Calculations on Tl2CdSnTe4 (I-42m) with r2SCAN+rVV10 yield a crystallographic density Dx of 7.31 g/cm³, an energy above the convex hull of competing phases of -17 meV/atom and a cohesive energy (E_coh) of 2.82 eV/atom.
With DFT-r2SCAN, we obtain for Li2MgSiO4 (lithium magnesium orthosilicate) (I-42m) a crystallographic density Dx of 2.69 g/cm³ and a cohesive energy (E_coh) of 5.40 eV/atom.
With DFT-PBEsol, we obtain for OsReO6 (P4/mmm) a crystallographic density Dx of 7.51 g/cm³ and a total density of states (TDOS) at EF of 0.22 per eV per atom.
With DFT-r2SCAN, we obtain for RbCuUS3 (Cmcm) a crystallographic density Dx of 5.29 g/cm³ and a cohesive energy (E_coh) of 4.67 eV/atom.
Calculations on La2UN3 (Immm) with DFT-r2SCAN yield a crystallographic density Dx of 9.11 g/cm³, an energy above the convex hull of competing phases of 18 meV/atom, a cohesive energy (E_coh) of 6.19 eV/atom and a total density of states (TDOS) at EF of 0.51 per eV per atom.
With DFT-r2SCAN, we obtain for TiSiP2N6 (C2/c) a crystallographic density Dx of 4.10 g/cm³ and a cohesive energy (E_coh) of 5.38 eV/atom.
Calculations on CdHfO3 (cadmium hafnate) (R-3) with DFT-PBE yield a crystallographic density Dx of 8.30 g/cm³, an energy above the convex hull of competing phases of 12 meV/atom and a cohesive energy (E_coh) of 5.77 eV/atom.
With DFT-PBE, we obtain for Eu2AlF7 (C2/m) a crystallographic density Dx of 4.73 g/cm³, an energy above the convex hull of competing phases of 49 meV/atom and a cohesive energy (E_coh) of 5.17 eV/atom.
With DFT-r2SCAN, we obtain for Ca2Au3Ga3Ge2 (P-4m2) a crystallographic density Dx of 8.39 g/cm³, a cohesive energy (E_coh) of 3.56 eV/atom and a total density of states (TDOS) at EF of 0.26 per eV per atom.
With DFT-r2SCAN, we obtain for Re3B4C (P-6m2) a crystallographic density Dx of 13.69 g/cm³, an energy above the convex hull of competing phases of 110 meV/atom, a cohesive energy (E_coh) of 7.13 eV/atom and a total density of states (TDOS) at EF of 0.28 per eV per atom.
With r2SCAN+U, we obtain for AlU3O6(OH)6 (R-3) a crystallographic density Dx of 6.09 g/cm³ and an energy above the convex hull of competing phases of 32 meV/atom.
With rev-vdW-DF2, we obtain for Hg3WF6 (P-31m) a crystallographic density Dx of 7.19 g/cm³, an energy above the convex hull of competing phases of 52 meV/atom and a total density of states (TDOS) at EF of 0.84 per eV per atom.
With DFT-r2SCAN, we obtain for CaPb2F6 (Immm) a crystallographic density Dx of 6.56 g/cm³, an energy above the convex hull of competing phases of 14 meV/atom and a cohesive energy (E_coh) of 4.55 eV/atom.
Calculations on WC-type vanadium nitride with DFT-r2SCAN yield a crystallographic density Dx of 6.36 g/cm³, a cohesive energy (E_coh) of 6.09 eV/atom and a total density of states (TDOS) at EF of 0.102 per eV per atom. In experiments on VN (face-centred cubic, Fm-3m), the density is 6.13 g/cm³. In experiments on VN (rock-salt, Fm-3m), the cohesive energy is 6.25 eV per atom.
Calculations on ZrBr2 (zirconium dibromide) (C2/m) with r2SCAN+rVV10 yield a crystallographic density Dx of 5.36 g/cm³, an energy above the convex hull of competing phases of 13 meV/atom and a cohesive energy (E_coh) of 4.48 eV/atom. In the lab, ZrBr2 (phase not stated) shows a density of 5 g/cm³.
With DFT-PBEsol, we obtain for TaGa3 (I4/mmm) a crystallographic density Dx of 10.52 g/cm³, a mean nearest-neighbour distance of 2.670 Å, a unit-cell parameter a of 3.776 Å, a unit-cell parameter c of 8.633 Å and a mean Ta-site bond distance (CN = 12) of 2.802 Å. Experiment gives it a = 3.79, c = 8.94 Å (diffraction).
Calculations on vacancy-ordered double perovskite rubidium hexabromotellurate (Fm-3m) with DFT-PBEsol yield a crystallographic density Dx of 4.202 g/cm³, a mean nearest-neighbour distance of 2.943 Å, a unit-cell parameter a of 10.71 Å and a mean Te-site bond distance (CN = 6) of 2.702 Å. Experimentally, it has a = 10.774 Å (synchrotron powder X-ray diffraction).
With DFT-r2SCAN, we obtain for PrAsTe (Pnma) a crystallographic density Dx of 6.80 g/cm³ and an energy above the convex hull of competing phases of -60 meV/atom.
With DFT-r2SCAN, we obtain for MgHF3·H2O (P1) a crystallographic density Dx of 2.50 g/cm³ and a cohesive energy (E_coh) of 3.97 eV/atom.
Calculations on UCuSn (P63/mmc) with DFT-r2SCAN yield a crystallographic density Dx of 10.24 g/cm³, an energy above the convex hull of competing phases of 3 meV/atom, a cohesive energy (E_coh) of 4.41 eV/atom and a total density of states (TDOS) at EF of 0.35 per eV per atom.
With DFT-r2SCAN, we obtain for Lu6Co22P (Fm-3m) a crystallographic density Dx of 10.07 g/cm³, an energy above the convex hull of competing phases of 56 meV/atom, a cohesive energy (E_coh) of 4.80 eV/atom and a total density of states (TDOS) at EF of 0.58 per eV per atom.
Calculations on MnFe2S4 (Pmn2_1) with DFT-r2SCAN yield a crystallographic density Dx of 3.29 g/cm³, an energy above the convex hull of competing phases of 46 meV/atom and a cohesive energy (E_coh) of 4.15 eV/atom.
With DFT-PBEsol, we obtain for Sr5Al5Si3H2 (R3m) a crystallographic density Dx of 3.14 g/cm³ and a total density of states (TDOS) at EF of 0.42 per eV per atom.
With DFT-PBE, we obtain for Li2InSn (F-43m) a crystallographic density Dx of 4.60 g/cm³, an energy above the convex hull of competing phases of 123 meV/atom, a cohesive energy (E_coh) of 2.37 eV/atom and a total density of states (TDOS) at EF of 0.64 per eV per atom.